Values from experiment

composition, source, volume of the unit cell [Å³]
"SrPd3O4 (cubic NaPt3O4 type, Pm-3n, 16 atoms per cell, powder, diffraction)", lab-measured, 197.7
"P10Au7I (P-62m, 18 atoms per cell, diffraction)", lab-measured, 366.5
"Cd2Te2O7 (P-1, Z = 4, diffraction)", lab-measured, 592.1
"BaBeF4 (Pnma, Z = 4, diffraction)", lab-measured, 326.2
"Ti2AlN (H phase, P63/mmc, Z = 2)", lab-measured, 105.5
"CuBiP2Se6 (R-3, hexagonal axes, Z = 12, 293 K, diffraction)", lab-measured, 2958
"LaCoO3 (rhombohedral perovskite, R-3c, hexagonal axes, 30 atoms per cell, powder, from acetate gel, fired at 600 C, XRD)", lab-measured, 339.2
"Mg2SiO4 (Imma, Z = 8, diffraction)", lab-measured, 539.1
"HfN (cubic, Fm-3m, Z = 4, 298 K, X-ray diffraction)", lab-measured, 91.84
"Na3Hg (α, Na3As type, P63/mmc, Z = 2)", lab-measured, 251.2
"Tb9Sb5O5 (P4/n, Z = 2, 296 K, diffraction)", lab-measured, 859.5
"C4H2N (P21/c, Z = 4, 293 K, diffraction)", lab-measured, 329.5